PBE, from the optical spectrum gives cubic PtMoMg (F-43m) (wavelength: 633, thickness: 10) a plasma energy of the free electrons of 3.49 eV. r2SCAN gives BaRhBi3 (I4mm) a volume of 30.2 Å³ per atom. LDA predicts that CuPt (P4/mmm) (remark: doubtful: the cell and its end members may not have kept one structure) has an energy of mixing from Pt and Cu in the Fm-3m structure of -110.1 meV/atom. r2SCAN predicts that MgIrAl2 (P42/mnm) has a density of 6.27 g/cm³, an energy above competing phases of 47 meV/atom, a cohesive energy of 4.64 eV/atom and a states at Fermi level of 0.23 per eV per atom. r2SCAN predicts that TiW4 (C2/m) has a computed band gap of 0.00 eV. r2SCAN predicts that orthorhombic CoVAs (Pnma) has a volume of 12.9 Å³ per atom. r2SCAN predicts that cubic Si$_{5}$C$_{3}$ (P-43m) has a lattice constant a of 4.644 Å. LDA gives ScAgSe2 (P-3m1) (+0.75% biaxial strain in the (0001) plane) a mean electron effective mass of 0.44 electron masses. HSE06+D3 gives hexagonal InBiTeSe$_{2}$ (P6$_{3}$mc) (without spin polarization) a formation energy of -0.47 eV per atom. PBE gives trigonal Zr$_{3}$Si$_{6}$C$_{6}$N$_{4}$ (P-3m1) a computed band gap of 0.00 eV. r2SCAN+rVV10 gives tetragonal Bi$_{2}$Pd$_{2}$Ba (P4/nmm) a density of 9.79 g/cm³, an energy above competing phases of -52 meV/atom, a cohesive energy of 3.94 eV/atom and a states at Fermi level of 0.53 per eV per atom. r2SCAN gives wurtzite-derived Zn$_{2}$PN$_{3}$ a net magnetic moment of 0.00 μB per atom. PET-OMAD-S (machine-learned potential) gives delafossite CuGaO2 (R-3m) (+1% biaxial strain in the (0001) plane) an energy relative to the unstrained cell of 1.835 meV/atom and a mean in-plane stress, positive in tension of 2.655 GPa. r2SCAN+U gives MnFeF6 (C2/c) a formation energy of -2.66 eV per atom. r2SCAN predicts that Nb3Sb (Pm-3n) has a volume of 18.4 Å³ per atom. Measurements on Nb3Sb (Pm-3n) find a volume of 18.19 Å³/atom (diffraction). PBEsol gives monoclinic Ti$_{7}$C$_{2}$N$_{5}$ (100) (C2/m) (9.4 Å thick film) a work function of 3.09 eV.